Q: What does r²SCAN give for Sc₂OsIr in #225?
A: The volume per atom is 16 Å3/atom.

Task: estimate the r2SCAN+rVV10 result for BaSnS2 in P21/c.
Answer: volume per atom 28 Å3/atom
In the lab, BaSnS2 (P21/c) shows a volume of 28.57 Å³/atom (diffraction).

Q: What does r2SCAN+rVV10 give for LaPdAs in #194?
A: The volume per atom is 22 Å3/atom.

Q: What does r2SCAN+rVV10 give for CuTeSeCl in #14?
A: The volume per atom is 25 Å3/atom.

Task: estimate the WC result for cubic BN (external pressure of 12 GPa).
Answer: volume per atom 6 Å3/atom
Experiment gives BN (F-43m) at ambient pressure a volume of 5.91 Å³/atom (diffraction).

Task: estimate the LDA result for NaI in #225.
Answer: volume per atom 31 Å3/atom
Measurements on it find a volume of 33.90 Å³/atom (diffraction).

Q: What does HSE06+D3 give for Bi₃Te₄I in #160?
A: The volume per atom is 34 Å3/atom.

Task: estimate the PBE result for EuMg₂Pd in #63.
Answer: volume per atom 24 Å3/atom

Task: estimate the r2SCAN+rVV10 result for CsGaTeSe in #12.
Answer: volume per atom 37 Å3/atom

Q: What does r²SCAN give for K₃TaO₄ in #31?
A: The volume per atom is 22 Å3/atom.

Task: estimate the r²SCAN result for LiMoSe₂ in #2.
Answer: volume per atom 18 Å3/atom

Task: estimate the PET-MAD-S 1.6 (machine-learned potential) result for Ti₃CN₂ in #164.
Answer: volume per atom 10 Å3/atom

Task: estimate the PBEsol result for AlB2-type ScB₂ (+1.6% (101̄0) biaxial strain).
Answer: volume per atom 10 Å3/atom
Measurements on unstrained ScB2 (P6/mmm) find a volume of 10.08 Å³/atom (diffraction).

Q: What does r2SCAN+rVV10 give for Ba₂ZnP₂ in #72?
A: The volume per atom is 28 Å3/atom.

Q: What does PBE give for Ag₂GaBS₄ in #82?
A: The volume per atom is 19 Å3/atom.

Q: What does PBEsol give for beta-Sn in I41/amd?
A: The volume per atom is 27 Å3/atom.
Experiment gives it a volume of 27.05 Å³/atom (diffraction).

Q: What does r2SCAN+U give for Y₂MnFeO₆ in #157?
A: The volume per atom is 12 Å3/atom.

Task: estimate the HSE06 result for K₂Pd(CN)₄ in #141.
Answer: volume per atom 20 Å3/atom
When K2Pd(CN)4 (P21/c) is measured, the volume is 20.44 Å³/atom (diffraction).

Task: estimate the r2SCAN+rVV10 result for LiOH in #1.
Answer: volume per atom 8 Å3/atom
As measured, LiOH (P4/nmm) has a volume of 9.08 Å³/atom (diffraction).

Task: estimate the r²SCAN result for CaZn(SeCN)₄ in #1.
Answer: volume per atom 24 Å3/atom

Task: estimate the r2SCAN+U+rVV10 result for Ca₂MnSbO₆ in #14.
Answer: volume per atom 12 Å3/atom

Q: What does r2SCAN+rVV10 give for Hf₂B₃Cl in #164?
A: The volume per atom is 12 Å3/atom.

Task: estimate the PET-OMAD-S (machine-learned potential) result for Ge₅Si in #156.
Answer: volume per atom 22 Å3/atom

Task: estimate the r²SCAN result for Ti₂Hg₄N in #164.
Answer: volume per atom 18 Å3/atom